{"formula": "KBeH3", "sg": "Immm", "xc": "r2SCAN", "net moment [μB per atom]": 0.00}
{"formula": "Zr₂CoH₅", "sg": "P4/ncc", "xc": "r2SCAN", "volume [Å³ per atom]": 8.4, "observed": "volume 8.40 Å³/atom (diffraction)"}
{"formula": "MnPtF6", "sg": "Fm-3m", "case": "transition: Néel", "xc": "r2SCAN+U fit to orders", "Curie-Weiss temperature by the fit to orders [K]": -98, "magnon bandwidth by the fit to orders [meV]": 9, "magnon speed by the fit to orders [km/s]": 6.5}
{"formula": "Hg₂SSe", "sg": "P3m1", "case": "(112̄0)-oriented surface, t_film = 6.4 Å", "xc": "r2SCAN", "calculated band gap [eV]": 1.32}
{"formula": "ThMn₂GaGe", "sg": "I4mm", "xc": "r2SCAN", "net moment [μB per atom]": 0.00}
{"formula": "Mn7O12", "sg": "P-1", "xc": "r2SCAN+U", "density [g/cm³]": 4.62, "energy above competing phases [meV/atom]": 25}
{"formula": "TiW2", "sg": "I4/mmm", "xc": "PBEsol", "lowest optical phonon at the zone centre (negative if imaginary) [cm⁻¹]": 157.0, "resistivity from phonons at 300 K (in the basal plane) [μΩ cm]": 9.703, "resistivity from phonons at 300 K (along c) [μΩ cm]": 21.59, "electron-phonon coupling constant λ": 0.562, "electrons' mean free path at 300 K [nm]": 6.858}
{"formula": "Ga(NH3)H3", "sg": "Pmn21", "xc": "HSE06+D3", "net moment [μB per atom]": 0.00}
{"formula": "zincblende BP", "sg": "F4̄3m", "case": "(001)-plane biaxial strain: +1.2%", "xc": "r2SCAN", "calculated smallest direct gap [eV]": 3.386, "observed": "BP (F-43m): smallest direct gap 4.25 eV (film, photo- and electroreflectance)"}
{"formula": "TbNi2B6", "sg": "Cmmm", "xc": "r2SCAN", "remark": "4f levels left out", "calculated band gap [eV]": 0.00}
{"formula": "Tl3PbCl5", "sg": "P212121", "xc": "HSE06", "calculated band gap [eV]": 4.07}
{"formula": "Ca2GdMg2", "sg": "I4/mmm", "xc": "PBE", "shear modulus [GPa]": 14, "Young's modulus [GPa]": 35}